Simulation summary

* MgSnF4 (C2/c): r2SCAN mean Bader charge (Mg) 1.80 e, mean Bader charge (Sn) 1.68 e, mean Bader charge (F) -0.87 e
* RuSi2 (Cmce), conduction electrons: HSE06 + SOC highest power factor over relaxation time (with a coefficient of at least 100 microvolt per K, 300 K) 8.0 ×10¹⁰ W/(m K² s)
* CsVO6S (Pbcm): r2SCAN mean electron mass 4.50 electron masses
* ZnCa2N2 (I4/mmm): r2SCAN volume 15.9 Å³ per atom [observed: volume = 16.26 Å³/atom (diffraction)]
* (20-21) InNi3Ge2 surface (P6/mmm), no spin: r2SCAN work function 4.68 eV
* BiCaO3 (R3), at 600 K: r2SCAN median free path (heat carriers) 22 nm, median speed (heat carriers) 2.4 km/s, median lifetime (heat carriers) 7.5 ps
* SnO2 (I-42d): r2SCAN+U energy of formation -1.50 eV per atom [observed: SnO2 (tetragonal, P42/mnm): formation enthalpy = -580.7 kJ/mol (298 K)]
* Ga2Cu2Se3S (C2), conduction electrons: HSE06 + SOC Seebeck coefficient at 600 K (doping 1e+18 per cm³) -332 μV/K, Seebeck coefficient at 600 K (doping 1e+19 per cm³) -153 μV/K, Seebeck coefficient at 600 K (doping 1e+20 per cm³) -48 μV/K